Calculated properties

formula  symmetry  case  lab value  method  remark  result
modified spinel Mg₂SiO₄(001)  -  terminated by a half layer of Mg₄O₄, with 2 O beneath, from the bulk band edges  -  HSE06  -  E_vac − E_VBM 8.16 eV
rock salt HfN  -  under +1.8% shear between [110] and [001]  unstrained HfN (Fm-3m): band gap 0 eV (a metal, no gap)  GGA-PBEsol  -  calculated E_g 0.00 eV
MgCu₂ (111) on top of CaAgAs (10-10)  -  -  -  r²SCAN+rVV10  -  smallest cross-interface atomic separation 2.35 angstrom
orthorhombic MgHf₂Pt₃  #74  -  -  r²SCAN  -  CIE L* 73; color coordinate a* 3; CIELAB yellow-blue coordinate b* 16; chroma in the CIE L*a*b* colour space 16
orthorhombic SiGeO₄  #30  -  -  HSE06  -  calculated minimum direct energy gap 5.570 eV
CaGeO3  I41/a  interstitial Ge  -  r²SCAN with HSE06 band edges  further charges may be stable  transition level ε(+4/+2) measured from the VBM 2.30 eV; transition level ε(+4/+2) measured down from the CBM 2.28 eV; transition level ε(+2/0) measured from the VBM 3.70 eV
tetragonal SnMoSe₄  #109  -  -  GGA-PBEsol  -  E_f -0.21 eV/atom
cryolite-type K₃YF₆  #14  -  -  r²SCAN  -  m_e* 0.59 m₀
Na3Sc2V3O12  Ia-3d  -  -  r²SCAN  -  mean atomic volume 12.4 A^3/atom
YF₃ (010)/Ca₄As₂O (001) junction  -  -  -  r²SCAN+rVV10 with HSE06 band edges  -  band offset VBM(YF₃) − VBM(Ca₄As₂O) -6.56 eV; band offset CBM(YF₃) − CBM(Ca₄As₂O) 1.89 eV
tetragonal rutile SnO₂  -  (100) in-plane biaxial strain of +3%, no out-of-plane cell relaxation  -  GGA-PBEsol  -  frequency of the lowest Γ-point optical mode (negative values denote imaginary frequencies) 134.1 cm-1
monoclinic Sr₁₂GeAs₃N₄  #6  -  -  r²SCAN  -  mean atomic volume 26.5 A^3/atom
monolayer BiOI on ZrTe2  -  -  -  r²SCAN+rVV10  -  work per unit area to rigidly separate the interface 0.217 J m⁻²; interlayer spacing at the contact 3.682 angstrom; work function Φ of the contact 5.040 eV; sheet-induced vacuum level shift -0.093 eV
orthorhombic CsIn₂Sn₂Cl₇  #44  -  -  HSE06  -  calculated minimum vertical gap between the valence and conduction bands 2.24 eV; calculated band gap with SOC 2.10 eV; calculated direct band gap with SOC 2.10 eV
Na3Bi2MnSe6  P-1  -  -  r²SCAN+rVV10  -  calculated E_g 0.10 eV
triclinic AsO₂  #2  temperature: 300 K  -  r²SCAN+rVV10  -  lattice thermal conductivity along the a axis within a single 100 nm grain 4.8 W/(m K); intragranular κ_lat along the b axis (grain size 100 nm) 2.0 W/(m K); single-grain lattice thermal conductivity κ_l (c axis, 100 nm grain) 6.1 W/(m K)
Au2TiTe3  C2/m  -  -  r²SCAN+rVV10  -  energy above the convex hull 67 meV/atom; atomization energy per atom 3.72 eV/atom; density ρ 8.94 g/cm^3; formation energy per atom including spin-orbit coupling -0.370 eV/atom
monoclinic Sr₆Sb₂AsSe  #14  -  -  r²SCAN+rVV10  -  total spin mag. moment incl. SO coupling 0.97 μB per formula unit
rhombohedral LiScSeS  #160  -  -  r²SCAN  -  m_e* 0.62 m₀
Hf2ZrS4Se2  P-3m1  -  -  SevenNet-0+D3(BJ) (machine-learned potential)  -  modulus of rigidity (Hill average) 22.69 GPa; Young's modulus E in the Hill approximation 57.26 GPa; C11 118.2 GPa; C12 35.66 GPa; C13 16.45 GPa; C33 41.04 GPa
tetragonal KNaLaTaO₅  #129  -  -  r²SCAN  -  m_h* (ab plane) 1.7 m₀
rhombohedral CaBi₂Te₄  #166  -  -  r²SCAN with spin–orbit coupling  The undoped crystal's own electrons and holes change the coefficient by 10 μV/K or more up to 10¹⁸ per cm³ at 300 K, up to 10¹⁹ at 600 K and up to 10²⁰ at 900 K, and the second set's often at heavier doping and lower temperature too. Those values, of which some even have their sign reversed, hang on the gap, and on giving electrons and holes the same relaxation time. r2SCAN usually makes a gap too narrow. HSE06 gives these bands a gap of 0.16 eV  undoped thermopower S at 900 K with relaxation time inversely proportional to the DOS -58 μV K⁻¹
orthorhombic Pt₅Ga₂Al  #55  -  -  r²SCAN  -  average Bader charge of Pt -0.82 e; average Bader charge of Ga 0.93 e; average Bader charge of Al 2.23 e
L12 PtCu₃  -  -  -  LDA  -  density of states within about 0.2 eV of the Fermi energy 0.474 states/eV per atom; Fermi velocity averaged over the Fermi surface 5.664 10⁵ m/s
Re2Co2Pd2GaAl  P-4m2  -  -  PET-OMat-S (machine-learned potential)  -  bulk elastic modulus 209 GPa
monoclinic CuFeI₂Cl₂  #5  -  -  r²SCAN+U+rVV10  -  electron m* (∥ b) 5.4 m₀; electron effective mass at 13° from c* 8.1 m₀; electron effective mass at 13° from the a axis 16 m₀
wurtzstannite Cu₂ZnGeS₄  -  -  -  r²SCAN  -  harmonic mean of the directional hole effective masses 0.524 m₀
Tl3SbSe3  P213  -  -  r²SCAN+rVV10  -  ΔE(VB1–VB2) 0.00 eV
tetragonal Zn₄SSeTe₂  #121  -  -  PET-MAD-S 1.6 (machine-learned potential)  -  E_f -0.73 eV/atom
In2Al  I4/mcm  -  -  r²SCAN  -  hyperbolic bandwidth 0.00 eV; ⟨ε_2^inter⟩ (800–2500 nm) 88
tetragonal IrGa₃(001)  #136  terminated by a half layer of Ga, with IrGa beneath, from the bulk band edges  -  r²SCAN  -  surface electron affinity χ 3.90 eV
monoclinic Tb₅O₄(SeO₃)₂Cl₃  #12  -  -  r²SCAN  -  phonon cutoff frequency 945 cm-1; frequency of the uppermost LO branch as q → 0 945 cm-1; average phonon frequency 298 cm-1; T_D derived from the average phonon frequency 571 K; largest phonon band gap 159 cm-1; phonon zero-point energy E_ZP 55.3 meV/atom